Computed values

AlSi2Y2 (space group Immm, #71) was studied in DFT (r2SCAN), where its smallest principal plasma frequency equals 3.11 eV, its plasma frequency maximized over polarization directions equals 5.10 eV, its root mean square Fermi velocity equals 5.20 10⁵ m/s, its resistivity–mean free path product equals 17.7 10⁻¹⁶ Ω m², its best-axis ρλ product equals 11.8 10⁻¹⁶ Ω m² and its (ρλ)_max (worst axis) equals 26.1 10⁻¹⁶ Ω m².
alpha-Si2Th was studied in DFT (r2SCAN), where its net spin moment equals 0.0 μB per atom.
AlLiS2 (space group R-3m, #166) was studied in hybrid DFT (HSE06), where its calculated Eg (direct) equals 4.06 eV.
hcp Cd (space group P63/mmc, #194) was studied in DFT-PBEsol, where its atomic volume equals 21 Å3/atom. In experiments on it, the volume is 21.59 Å³/atom (diffraction).
AgInTe2 chalcopyrite was studied in optB88-vdW, where its heat of formation equals -0.2 eV atom⁻¹. Experiment gives it a formation enthalpy of -115 kJ/mol (at 298 K, by electromotive force measurements).
demicheleite-(Cl) (BiSCl) (space group Pnma) was studied in r2SCAN, of the electrons alone, at long wavelengths, where its birefringence equals 0.418 and its refr. index equals 2.650.
CoMnSn4 (space group P4/nbm, #125) was studied in DFT (r2SCAN), where its maximum atomic magnetic moment μ_max equals 3.72 Bohr magnetons, its μ_0M_s equals 0.47 T, its magnitude of the spin polarization at the Fermi level equals 2 % and its energy gain of the FM state over the most stable alternative spin configuration equals 13 meV per magnetic atom.
Within DFT-PBEsol, C2SiTi (space group P-4m2, #115) is found to have a heat of formation of 0.0 eV atom⁻¹.